| Formula | Space group | System | Theory | Cell volume per atom [Å3/atom] | measured |
|---|---|---|---|---|---|
| hexagonal Sr3VIr2O9 | #194 | - | PBE+U | 12.8 | - |
| trigonal Mg2SCl2 | #164 | - | r²SCAN+rVV10 | 20.3 | - |
| MgCdHf2O6 | Pmn21 | - | PBEsol | 11.7 | - |
| BeHg3Te4 | P-43m | - | PBE | 32.8 | - |
| AlB2-type TiB2 | P6/mmm | - | PBEsol | 8.4 | volume 8.55 Å³/atom (diffraction) |
| cubic Laves phase LuAl2 | #227 | - | PBEsol+SOC | 18.8 | - |
| trigonal Li2BaO2 | #164 | - | r²SCAN+rVV10 | 13.6 | - |
| tetragonal Rb2Li3InS4 | #93 | - | r2SCAN | 23.5 | - |
| orthorhombic V4Mo2ZnSn | #47 | - | r2SCAN | 15.0 | - |
| beta-AgI | - | - | r2SCAN | 35.9 | volume 34.03 Å³/atom (diffraction) |
| monoclinic ordered Ta0.5Nb1.5CN | #12 | (100) plane strained biaxially by +3% | AM05 | 11.2 | - |
| monoclinic Pb2GeS4 | #15 | - | r2SCAN | 29.3 | Pb2GeS4 (P21/c): volume 25.22 Å³/atom (diffraction) |
| orthorhombic TiPtSi | #62 | - | WC | 14.7 | - |
| rhombohedral Ru5Pt | #155 | - | r2SCAN | 13.8 | - |
| tetragonal CaAu4Zn2 | #139 | - | r²SCAN+rVV10 | 17.9 | - |
| tetragonal MgVPCl | #123 | (001) plane strained biaxially by -0.75% | PBE | 17.5 | - |
| monoclinic RbSCN | #8 | - | r²SCAN+rVV10 | 23.0 | - |
| Li3Au | Fm-3m | +1.5% uniaxial strain along [001] | SCAN | 14.8 | unstrained Li3Au (Fm-3m): volume 15.64 Å³/atom (diffraction) |
| rhombohedral GaBAs2 | #160 | +1.5% [0001] uniaxial strain | PBEsol | 18.3 | - |
| zinc-blende AlAs | - | - | PBE | 23.6 | volume 22.67 Å³/atom (diffraction) |
| delafossite CuGaO2 | R-3m | - | LDA | 10.6 | volume 11.32 Å³/atom (diffraction) |
| tetragonal B2NAs | #115 | +1.5% [110] uniaxial strain | PET-OMat-S (machine-learned potential) | 9.8 | - |
| rhombohedral InGaZnO4 | #160 | (0001) plane strained biaxially by +1% | PBEsol | 11.8 | - |
| ZnBe5N4 | P3m1 | - | r2SCAN | 7.5 | - |